r2SCAN+U gives GdCr3(BO3)4 (R32) a heat capacity at constant volume (50 K) of 30 J/(mol K), a heat capacity at constant volume (100 K) of 100 J/(mol K), a heat capacity at constant volume (200 K) of 224 J/(mol K), a heat capacity at constant volume (298 K) of 304 J/(mol K), a heat capacity at constant volume (600 K) of 418 J/(mol K) and a heat capacity at constant volume (1000 K) of 464 J/(mol K).

PBEsol+DMFT predicts that a thin film exposing the (100) face of Pt2Pd2Sn (approximately 9 Å in thickness, {100}-oriented in the parent tetragonal frame, nickel in place of the outermost palladium) has a linear specific heat coefficient γ of 24.730 mJ/(mol K²).

PBEsol+DMFT predicts that Ta2FeCo2 (Immm) has a linear specific heat coefficient γ of 32.115 mJ/(mol K²).

r²SCAN predicts that ScCuAuZn (F-43m) has an E_hull of 72 meV/atom, a cohesive energy of 3.65 eV per atom, a total DOS at the Fermi energy of 0.50 per eV per atom, a band value of the electronic specific heat coefficient of 4.68 mJ/(mol K²), a D_calc of 9.63 g/cm3 and an E_form (SOC) of -0.462 eV per atom.

r²SCAN predicts that Ti6AlGe3 (Cmcm) has an E_hull of 84 meV/atom, a cohesive energy of 4.94 eV per atom, a total DOS at the Fermi energy of 0.72 per eV per atom, a band value of the electronic specific heat coefficient of 17.0 mJ/(mol K²) and a D_calc of 5.45 g/cm3.

r²SCAN predicts that Sc4GeSiN2 (P-6m2) has an E_hull of 138 meV/atom, a cohesive energy of 5.67 eV per atom, a total DOS at the Fermi energy of 0.26 per eV per atom, a band value of the electronic specific heat coefficient of 4.96 mJ/(mol K²) and a D_calc of 4.22 g/cm3.

r²SCAN gives ZrNiAl4 (Cmcm) an E_hull of 76 meV/atom, a cohesive energy of 4.64 eV per atom, a total DOS at the Fermi energy of 0.30 per eV per atom, a band value of the electronic specific heat coefficient of 4.26 mJ/(mol K²) and a D_calc of 4.51 g/cm3.

r2SCAN+U predicts that α-quartz-type FePO4 (P3121) has a S_vib(50 K) of 13.8 J/(mol K), a S_vib(100 K) of 35.4 J/(mol K), a S_vib(200 K) of 76.2 J/(mol K), a S_vib(298 K) of 111.0 J/(mol K), a S_vib(600 K) of 190.8 J/(mol K) and a S_vib(1000 K) of 260.4 J/(mol K). In the lab, it shows a standard entropy of 122.2 J/(mol K) (298.15 K, PPMS calorimetry).

PET-MAD, harmonic, on a structure that the potential relaxed and DFT didn't predicts that SnTeO4 (C2) has an upper edge divided by lower edge of the lowest-frequency gap in the phonon spectrum computed with a machine-learning force field (1 without a gap) of 1.02, an E_ZP (ML potential) of 64.9 meV/atom and a vibrational contribution to the entropy at T = 298 K (ML potential) of 124.8 J/(mol K).

PBEsol+DMFT gives DyNi2Pb (Fm-3m) a linear specific heat coefficient γ of 9.204 mJ/(mol K²).

r²SCAN gives ZrZnIn (Cmmm) a cohesive energy of 3.55 eV per atom, a total DOS at the Fermi energy of 0.41 per eV per atom, a band value of the electronic specific heat coefficient of 2.88 mJ/(mol K²) and a D_calc of 7.67 g/cm3.

r²SCAN predicts that LaCoIn4 (Pmma) has an E_hull of 75 meV/atom, a cohesive energy of 3.37 eV per atom, a total DOS at the Fermi energy of 0.29 per eV per atom, a band value of the electronic specific heat coefficient of 4.14 mJ/(mol K²) and a D_calc of 7.98 g/cm3.

r²SCAN gives ordered In0.25Ga0.75N (Cm) a S_vib(50 K) of 1.8 J/(mol K), a S_vib(100 K) of 8.4 J/(mol K), a S_vib(200 K) of 22.8 J/(mol K), a S_vib(298 K) of 35.6 J/(mol K), a S_vib(600 K) of 64.6 J/(mol K) and a S_vib(1000 K) of 88.6 J/(mol K).

r2SCAN+U gives Bi2MgNiO6 (P21/c) an E_hull of 78 meV/atom, a total DOS at the Fermi energy of 0.08 per eV per atom, a band value of the electronic specific heat coefficient of 1.8 mJ/(mol K²), a D_calc of 8.41 g/cm3 and an E_form (SOC) of -1.411 eV per atom.

r²SCAN gives Ba2Pd3Ga2 (C2/m) an E_hull of 97 meV/atom, a cohesive energy of 3.77 eV per atom, a total DOS at the Fermi energy of 0.58 per eV per atom, a band value of the electronic specific heat coefficient of 9.59 mJ/(mol K²) and a D_calc of 7.26 g/cm3.

PBEsol+DMFT gives CuCoP (P4/nmm) a linear specific heat coefficient γ of 7.854 mJ/(mol K²).

PBEsol+DMFT gives Hf2Nb2B3 (C2/m) a linear specific heat coefficient γ of 6.825 mJ/(mol K²).

PBEsol+DMFT predicts that Zr3Ti3Sn2Pb (P-62m) has a linear specific heat coefficient γ of 18.225 mJ/(mol K²).

r²SCAN predicts that V4InC2P (P-6m2) has an E_hull of 40 meV/atom, a cohesive energy of 5.59 eV per atom, a total DOS at the Fermi energy of 0.56 per eV per atom, a band value of the electronic specific heat coefficient of 10.64 mJ/(mol K²) and a D_calc of 6.40 g/cm3.

PBEsol+DMFT gives Sm2Rh6BC (Fm-3m) a linear specific heat coefficient γ of 18.47 mJ/(mol K²).

PBEsol+DMFT gives BaRuNiAs2 (I-4m2) a linear specific heat coefficient γ of 15.410 mJ/(mol K²).

r²SCAN predicts that Ni14ZnSn (P4/mmm) has an E_hull of 36 meV/atom, a cohesive energy of 4.40 eV per atom, a total DOS at the Fermi energy of 1.06 per eV per atom, a band value of the electronic specific heat coefficient of 40.2 mJ/(mol K²), a D_calc of 9.32 g/cm3 and an E_form (SOC) of -0.029 eV per atom.

r2SCAN+U gives Ag2Ni2RhO6 (C2/m) an E_hull of 65 meV/atom, a total DOS at the Fermi energy of 0.31 per eV per atom, a band value of the electronic specific heat coefficient of 7.9 mJ/(mol K²) and a D_calc of 6.36 g/cm3.

PBEsol+DMFT gives Fe3As (Pm-3n) a linear specific heat coefficient γ of 114.88 mJ/(mol K²).

r²SCAN predicts that Sr2RuGa3 (P63/mmc) has an E_hull of 63 meV/atom, a cohesive energy of 3.47 eV per atom, a total DOS at the Fermi energy of 0.54 per eV per atom, a band value of the electronic specific heat coefficient of 7.62 mJ/(mol K²) and a D_calc of 6.21 g/cm3.

PBEsol+DMFT predicts that the Hf6Fe5Co (001) surface (Immm) (6.6 Å thick film) has a linear specific heat coefficient γ of 62.80 mJ/(mol K²).

r²SCAN gives Y3ScRh4 (P4/mmm) an E_hull of 21 meV/atom, a cohesive energy of 5.67 eV per atom, a total DOS at the Fermi energy of 0.38 per eV per atom, a band value of the electronic specific heat coefficient of 7.12 mJ/(mol K²) and a D_calc of 7.87 g/cm3.

r²SCAN gives YCoP (I41md) an E_hull of 163 meV/atom, a cohesive energy of 5.16 eV per atom, a total DOS at the Fermi energy of 0.72 per eV per atom, a band value of the electronic specific heat coefficient of 5.10 mJ/(mol K²) and a D_calc of 5.91 g/cm3.

r²SCAN gives SrSi2 (P4332) an E_hull of 0.0 meV/atom, a cohesive energy of 4.13 eV per atom, a total DOS at the Fermi energy of 0.11 per eV per atom, a band value of the electronic specific heat coefficient of 0.75 mJ/(mol K²) and a D_calc of 3.41 g/cm3. When SrSi2 (P4332) is measured, the density is 3.35 g/cm³ (cubic).

r²SCAN predicts that La2Pd4GaSn (P-3m1) has an E_hull of 48 meV/atom, a cohesive energy of 4.65 eV per atom, a total DOS at the Fermi energy of 0.58 per eV per atom, a band value of the electronic specific heat coefficient of 10.88 mJ/(mol K²), a D_calc of 8.65 g/cm3 and an E_form (SOC) of -0.857 eV per atom.

PBEsol+DMFT gives WC-type NbN ((10-10) plane strained biaxially by -1%) a linear specific heat coefficient γ of 0.362 mJ/(mol K²). As measured, unstrained NbN (phase not stated) has a Sommerfeld coefficient of 2.6 mJ/(mol K²) (low-temperature specific heat).

PBEsol+DMFT gives Co5NiSn6 (Cmmm) (in the unit cell of Co5NiAl6) a linear specific heat coefficient γ of 17.72 mJ/(mol K²).